compound	symmetry	case	functional	volume [Å³/atom]	expt.
Cu2HgSiTe3S	Cm	-	r2SCAN+rVV10	25.2	-
C4H5IN2O	No. 2	-	PET-MAD-S 1.6+D3(BJ) (machine-learned potential)	11.7	volume 12.42 Å³/atom (296 K, diffraction)
CaTi2Bi2O	No. 123	-	DFT-r2SCAN	22.3	-
NbSbO4	No. 33	-	DFT-r2SCAN	13.6	volume 13.47 Å³/atom (diffraction)
AgTlGeBr6	P312	-	DFT-HSE06	34.5	-
ordered CaHf0.25Ti0.75SiO5	No. 2	-	PBE0	11.8	-
BaCaCu2AsSb	Pmma	1 + 1 superlattice	DFT-PBEsol	23.9	-
LiRu2Si	No. 225	-	DFT-HSE06	11.8	-
PuFeAl2	Cmcm	-	DFT-r2SCAN	17.4	-
Cu2Ga2TeS3	C2	-	r2SCAN+rVV10+SOC	20.3	-
FrHCl6	C2/m	-	r2SCAN+rVV10	28.1	-
CaxY1−xMn2Ge2 (x = 0.5)	No. 139	random solid solution	DFT-r2SCAN	18.4	-